C3In2N6 in R32
functional: HSE06
bulk modulus B_0: 97 GPa

GdB3O6 in C2/c
functional: r2SCAN
bulk modulus B_0: 133 GPa

VMnFe4Si2 in R-3m
functional: r2SCAN
bulk modulus B_0: 243 GPa

ZrNb2C2 in C2/c
functional: r2SCAN
bulk modulus B_0: 209 GPa

Ba3Ca4Au4 in Immm
functional: r2SCAN
bulk modulus B_0: 31 GPa

NbSiW in Pnma
functional: r2SCAN
bulk modulus B_0: 238 GPa

CoMnO6Tl2 in P2_1/c
functional: r2SCAN+U
bulk modulus B_0: 174 GPa

tetragonal Be12Ti
functional: RPBE
bulk modulus B_0: 121 GPa
expt.: bulk modulus 136 GPa (ceramic, ultrasonic velocity)

wulfenite (MoO4Pb)
functional: PBE0
bulk modulus B_0: 71 GPa
expt.: bulk modulus 72 GPa

Al8LaY3 in R3m
functional: r2SCAN
bulk modulus B_0: 80 GPa

C15 Cr2Nb
functional: r2SCAN
bulk modulus B_0: 243 GPa
expt.: bulk modulus 229.4 GPa (experiment quoted from Chu et al. 1995)

CsH2Na in P4/nmm
functional: r2SCAN
bulk modulus B_0: 14 GPa

FeS4Zr2 in Cm
functional: r2SCAN
bulk modulus B_0: 70 GPa

Co8Fe4GeMn3 in Pm-3m
functional: r2SCAN
bulk modulus B_0: 209 GPa

AuLa4Sn8 in Pmm2
functional: r2SCAN
bulk modulus B_0: 58 GPa

Sb2Te3 in P21/m
functional: MACE-MPA-0 (machine-learned potential)
bulk modulus B_0: 18 GPa
expt.: Sb2Te3 (R-3m): bulk modulus 40 GPa (equation of state with B' = 4.0)